Calculated properties

- Dy3FeGaS7 (P6_3): r2SCAN C11 111 GPa, C12 44.1 GPa, C13 46.6 GPa, C33 111 GPa, C44 37.6 GPa
- GaB3N3P (P3m1): HSE12s theoretical band gap 1.4 eV
- MnReIr8 (P4/m), spins parallel: r2SCAN (remark: doubtful) atomic volume 14 Å³/atom
- Ba3ThSe7 (Imm2): r2SCAN+rVV10 E_f -1.9 eV atom⁻¹
- Ag2Zn3Ga3 (R32): PET-OMAD-S (machine-learned potential) atomic volume 16 Å³/atom
- ZrW2O8 (P213), interstitial H: r2SCAN with HSE06 band edges E(1+/0) - E_VBM 4.10 eV, E_CBM - E(1+/0) 1.08 eV, E(0/1-) - E_VBM 4.24 eV, E_CBM - E(0/1-) 0.94 eV
- RuO4 (P-43n): HSE06 theoretical minimum direct band gap 3.56 eV, theoretical electronic band gap E_g with SOC included 3.55 eV
- Bi2MnSnO6 (R3): r2SCAN+U phonon free energy F_ph(50 K) 53 meV per atom, phonon free energy F_ph(100 K) 50 meV per atom, phonon free energy F_ph(200 K) 37 meV per atom, phonon free energy F_ph(298 K) 15 meV per atom, phonon free energy F_ph(600 K) -90 meV per atom, phonon free energy F_ph(1000 K) -286 meV per atom
- BaV2P2 (I4/mmm): r2SCAN shear elastic modulus 43.8 GPa, modulus of elasticity 110 GPa, Poisson ratio (ν) 0.25, ρ 4.95 g/cm^3, B 73.0 GPa, universal anisotropy factor A_U 0.42
- bilayer with BiClTe on top of GaS: r2SCAN+rVV10 E_bind 11.70 meV/Å^2, d_int 3.609 Å, interfacial dipole 0.023 eV
- Ir2FeSi (P4/mmm): r2SCAN density of states at the Fermi energy 0.32 per eV per atom
- Ca(SH)Br (P6_3mc): r2SCAN+rVV10 electron band mass 0.88 m₀
- orthorhombic NaBF4, -1.2% uniaxial strain along [001]: PBEsol wavenumber of the lowest-lying optical phonon at the Brillouin zone centre (negative if imaginary) 35.33 cm-1, ε_∞ (isotropic average) 1.790, n_∞ (orientational average) 1.338; vs experiment: unstrained NaBF4 (Cmcm): refractive index 1.301 (at 589 nm, least principal value, optical mineralogy)
- La5Ru3In2 (I2_13): r2SCAN interband imaginary permittivity ε″ at 3 eV 16, interband imaginary permittivity ε″ at 5 eV 7.5
- Ti on CdSe(000-1): r2SCAN interface energy per unit area -1.39 J/m2
- KLi2SbSe2S2 (Fmm2): r2SCAN harmonic mean of the directional hole effective masses 1.497 m₀, maximum zone-centre phonon frequency ω_max of the modelled cell 376.1 cm-1, ΔH_mix relative to KLi2SbSe4 (I-42m) and KLi2SbS4 (I-42m) 5.487 meV per atom